Calculated properties

According to r²SCAN, L21 InPd<sub>2</sub>Zr has a lowest optical-branch frequency at the BZ center (negative for an imaginary mode) of 80.28 1/cm, an average linear thermal expansion coefficient at 300 K of 13.10 10⁻⁶/K, an average Grüneisen parameter at 300 K of 2.611, a constant-pressure heat capacity (Cp) at 300 K of 101.68 J/(mol K) and a S_298.15 of 173.20 J/(mol K).
At the PET-OMAD-S (machine-learned potential) level, AsGa [No. 194] shows a lowest optical-branch frequency at the BZ center (negative for an imaginary mode) of 87.94 1/cm, an average linear thermal expansion coefficient at 300 K of 11.70 10⁻⁶/K, a linear thermal expansivity normal to the c-axis at 300 K of 2.614 10⁻⁶/K, a c-axis coefficient of thermal expansion (CTE) at 300 K of 29.88 10⁻⁶/K, an average Grüneisen parameter at 300 K of 1.238 and a constant-pressure heat capacity (Cp) at 300 K of 49.16 J/(mol K). Experimentally, AsGa (F-43m) has a linear thermal expansion coefficient of 5.73 10⁻⁶/K (295 K) and a Grüneisen parameter of 0.72 (298 K). Experimentally, AsGa (cubic, F-43m) has a linear thermal expansion coefficient of 5.9 10⁻⁶/K. Experimentally, AsGa (zincblende, F-43m) has a linear thermal expansion coefficient of 5.9 10⁻⁶/K (300 K) and a heat capacity of 50.6 J/(mol K) (300 K).
At the a learned potential, harmonic, on a structure that the potential relaxed and DFT didn't level, Ag<sub>2</sub>Cl<sub>7</sub>Sc [No. 2] shows a MLIP ratio of the top to the bottom of the first phonon gap (1 if gapless) of 1, a MLIP zero-point energy E<sub>ZPE</sub> of 31.7 meV/atom and a vibrational entropy at 298 K from a machine-learning potential of 354 J/(mol K).
According to r²SCAN, InRh<sub>4</sub>Sn<sub>3</sub>Sr<sub>2</sub> [No. 115] has an E<sub>hull</sub> of 0.0 meV/atom, an E<sub>coh</sub> of 4.42 eV atom⁻¹, a DOS at the Fermi level of 0.49 per eV per atom, a bare Sommerfeld coefficient of 11.6 mJ/(mol K²), a density ρ of 7.92 g/cc and a formation enthalpy with spin-orbit coupling of -0.662 eV atom⁻¹.
According to r²SCAN, ZrNb2Si2 [P4/mbm] has an E<sub>hull</sub> of 65 meV/atom, an E<sub>coh</sub> of 6.36 eV atom⁻¹, a DOS at the Fermi level of 0.26 per eV per atom, a bare Sommerfeld coefficient of 3.00 mJ/(mol K²) and a density ρ of 6.64 g/cc.
At the PBEsol+DMFT level, CrIr2Zn [P4/mmm] shows a linear specific heat coefficient γ of 7.748 mJ/(mol K²).
At the PBEsol+DMFT level, CoFeV<sub>8</sub>Zn<sub>2</sub> [No. 139] shows a linear specific heat coefficient γ of 53.26 mJ/(mol K²).
According to r²SCAN, EuPdPt [No. 74] has an E<sub>hull</sub> of 0.0 meV/atom, an E<sub>coh</sub> of 4.90 eV atom⁻¹, a DOS at the Fermi level of 0.85 per eV per atom, a bare Sommerfeld coefficient of 6.03 mJ/(mol K²), a density ρ of 12.94 g/cc and a formation enthalpy with spin-orbit coupling of -0.904 eV atom⁻¹.
According to r2SCAN+rVV10, Bi<sub>2</sub>CaIn<sub>6</sub> [No. 12] has an E<sub>hull</sub> of 65 meV/atom, an E<sub>coh</sub> of 2.74 eV atom⁻¹, a DOS at the Fermi level of 0.37 per eV per atom, a bare Sommerfeld coefficient of 7.92 mJ/(mol K²), a density ρ of 7.41 g/cc and a formation enthalpy with spin-orbit coupling of -0.168 eV atom⁻¹.
At the PBEsol+DMFT level, Mg2RuGa [P63/mmc] shows a linear specific heat coefficient γ of 4.292 mJ/(mol K²).
According to PBEsol+DMFT, HfN<sub>2</sub>VW<sub>2</sub> [No. 38] has a linear specific heat coefficient γ of 8.754 mJ/(mol K²).
According to r2SCAN+rVV10, amorphous Al<sub>0.74</sub>Si<sub>0.18</sub>B<sub>0.08</sub>O<sub>0.897</sub>N<sub>0.462</sub> (remark: a learned potential made the glass) has a phonon entropy S<sub>ph</sub> (T = 300 K) of 1.47 k_B per atom and a ZPE of 98.7 meV/atom.
According to r2SCAN+rVV10, RhSnS3 [P21/m] has an E<sub>hull</sub> of 89 meV/atom, an E<sub>coh</sub> of 4.21 eV atom⁻¹, a DOS at the Fermi level of 0.37 per eV per atom, a bare Sommerfeld coefficient of 4.35 mJ/(mol K²), a density ρ of 5.34 g/cc and a formation enthalpy with spin-orbit coupling of -0.500 eV atom⁻¹.
At the r2SCAN+U level, ZnNi4O5 [Immm] shows a lattice vibrational entropy at 50 K of 6 J/(mol K), a lattice vibrational entropy at 100 K of 36 J/(mol K), a lattice vibrational entropy at 200 K of 120 J/(mol K), a lattice vibrational entropy at 298 K of 194 J/(mol K), a lattice vibrational entropy at 600 K of 350 J/(mol K) and a lattice vibrational entropy at 1000 K of 473 J/(mol K).
According to PET-OMAD-S (machine-learned potential), RuPdP [F-43m] has a lowest optical-branch frequency at the BZ center (negative for an imaginary mode) of 241.1 1/cm, an average linear thermal expansion coefficient at 300 K of 7.573 10⁻⁶/K, an average Grüneisen parameter at 300 K of 1.916, a constant-pressure heat capacity (Cp) at 300 K of 67.98 J/(mol K) and a S_298.15 of 80.34 J/(mol K).
According to r²SCAN, Ta3Nb2B6 [Cmmm] has an E<sub>hull</sub> of 16 meV/atom, an E<sub>coh</sub> of 7.56 eV atom⁻¹, a DOS at the Fermi level of 0.25 per eV per atom, a bare Sommerfeld coefficient of 6.6 mJ/(mol K²), a density ρ of 11.19 g/cc and a formation enthalpy with spin-orbit coupling of -0.839 eV atom⁻¹.
According to r2SCAN+rVV10, amorphous 66SnO<sub>2</sub>·27SiO<sub>2</sub>·7ZnO (remark: a learned potential made the glass) has a phonon entropy S<sub>ph</sub> (T = 300 K) of 2.23 k_B per atom and a ZPE of 77.8 meV/atom.
According to r²SCAN, GeSe<sub>8</sub>V<sub>4</sub> [No. 44] has an E<sub>hull</sub> of 4 meV/atom, an E<sub>coh</sub> of 4.13 eV atom⁻¹, a DOS at the Fermi level of 0.39 per eV per atom, a bare Sommerfeld coefficient of 12.0 mJ/(mol K²) and a density ρ of 5.38 g/cc. In the lab, GeSe8V4 (cubic, F-43m) shows a density of 5.787 g/cm³ (calculated from X-ray cell).
At the r²SCAN level, Ir<sub>5</sub>Rh [No. 123] shows an E<sub>hull</sub> of 6 meV/atom, an E<sub>coh</sub> of 6.85 eV atom⁻¹, a DOS at the Fermi level of 0.90 per eV per atom, a bare Sommerfeld coefficient of 12.72 mJ/(mol K²), a density ρ of 20.85 g/cc and a formation enthalpy with spin-orbit coupling of -0.015 eV atom⁻¹.
At the r²SCAN level, ordered Cd<sub>0.5</sub>Zn<sub>0.5</sub>O [No. 31] shows a lattice vibrational entropy at 50 K of 7.0 J/(mol K), a lattice vibrational entropy at 100 K of 17.8 J/(mol K), a lattice vibrational entropy at 200 K of 36.8 J/(mol K), a lattice vibrational entropy at 298 K of 52.0 J/(mol K), a lattice vibrational entropy at 600 K of 83.4 J/(mol K) and a lattice vibrational entropy at 1000 K of 108.2 J/(mol K).
According to r2SCAN+rVV10, AcDyPdTe<sub>3</sub> [No. 11] (remark: 4f levels left out) has an E<sub>hull</sub> of 13 meV/atom, a DOS at the Fermi level of 0.02 per eV per atom, a bare Sommerfeld coefficient of 0.36 mJ/(mol K²), a density ρ of 8.09 g/cc and a formation enthalpy with spin-orbit coupling of -1.497 eV atom⁻¹.
According to r²SCAN, MgRh<sub>4</sub>Ti<sub>3</sub> [No. 166] has an E<sub>hull</sub> of 22 meV/atom, an E<sub>coh</sub> of 5.49 eV atom⁻¹, a DOS at the Fermi level of 1.14 per eV per atom, a bare Sommerfeld coefficient of 21.44 mJ/(mol K²) and a density ρ of 8.17 g/cc.
According to r2SCAN+rVV10, harmonic, Be<sub>24</sub>Mg<sub>6</sub>S<sub>5</sub>Se<sub>25</sub> [No. 6] has a DFT (r2SCAN) vibrational entropy at T = 298 K of 1350 J/(mol K), a magnesium phonon band centre ω<sub>av</sub> (r2SCAN) of 236 1/cm and a mean force constant ⟨F⟩ of magnesium calculated with r²SCAN including van der Waals interactions of 88 N/m.
According to r2SCAN+rVV10, Al<sub>2</sub>Ba<sub>2</sub>LaP<sub>4</sub> [No. 12] has an E<sub>hull</sub> of 73 meV/atom, an E<sub>coh</sub> of 4.56 eV atom⁻¹, a DOS at the Fermi level of 0.39 per eV per atom, a bare Sommerfeld coefficient of 8.37 mJ/(mol K²) and a density ρ of 4.28 g/cc.
According to GGA-PBEsol, BaCuSb [No. 187] has a lowest optical-branch frequency at the BZ center (negative for an imaginary mode) of 88.30 1/cm, an average linear thermal expansion coefficient at 300 K of 14.58 10⁻⁶/K, a linear thermal expansivity normal to the c-axis at 300 K of 11.30 10⁻⁶/K, a c-axis coefficient of thermal expansion (CTE) at 300 K of 21.13 10⁻⁶/K, an average Grüneisen parameter at 300 K of 1.493 and a constant-pressure heat capacity (Cp) at 300 K of 74.43 J/(mol K).
At the r²SCAN level, Ca<sub>2</sub>Ge<sub>2</sub>Ir [No. 127] shows an E<sub>hull</sub> of 55 meV/atom, an E<sub>coh</sub> of 4.51 eV atom⁻¹, a DOS at the Fermi level of 0.31 per eV per atom, a bare Sommerfeld coefficient of 3.70 mJ/(mol K²), a density ρ of 6.84 g/cc and a formation enthalpy with spin-orbit coupling of -0.696 eV atom⁻¹.
At the r²SCAN level, GeHfNi [No. 62] shows a lowest optical-branch frequency at the BZ center (negative for an imaginary mode) of 86.73 1/cm, an average linear thermal expansion coefficient at 300 K of 8.991 10⁻⁶/K, an average Grüneisen parameter at 300 K of 1.816, a constant-pressure heat capacity (Cp) at 300 K of 71.85 J/(mol K) and a S_298.15 of 97.11 J/(mol K).
At the PBEsol+DMFT level, C<sub>2</sub>Cr<sub>3</sub>N<sub>2</sub>Ti [No. 12] shows a linear specific heat coefficient γ of 10.144 mJ/(mol K²).
At the r²SCAN level, GeMg<sub>2</sub>Rh<sub>3</sub> [No. 164] shows an E<sub>hull</sub> of 0.0 meV/atom, an E<sub>coh</sub> of 4.60 eV atom⁻¹, a DOS at the Fermi level of 0.22 per eV per atom, a bare Sommerfeld coefficient of 3.12 mJ/(mol K²) and a density ρ of 8.47 g/cc.
According to r²SCAN, skutterudite FeSb<sub>3</sub> has an E<sub>hull</sub> of 49 meV/atom, an E<sub>coh</sub> of 3.03 eV atom⁻¹, a DOS at the Fermi level of 0.16 per eV per atom, a bare Sommerfeld coefficient of 1.56 mJ/(mol K²), a density ρ of 7.18 g/cc and a formation enthalpy with spin-orbit coupling of 0.052 eV atom⁻¹.
At the r²SCAN level, Au<sub>5</sub>BaSi<sub>2</sub> [No. 62] shows an E<sub>hull</sub> of 0.0 meV/atom, an E<sub>coh</sub> of 4.00 eV atom⁻¹, a DOS at the Fermi level of 0.28 per eV per atom, a bare Sommerfeld coefficient of 5.28 mJ/(mol K²), a density ρ of 11.68 g/cc and a formation enthalpy with spin-orbit coupling of -0.454 eV atom⁻¹.
According to PBEsol+DMFT, BiTe<sub>2</sub>Ti [No. 187] has a linear specific heat coefficient γ of 11.936 mJ/(mol K²).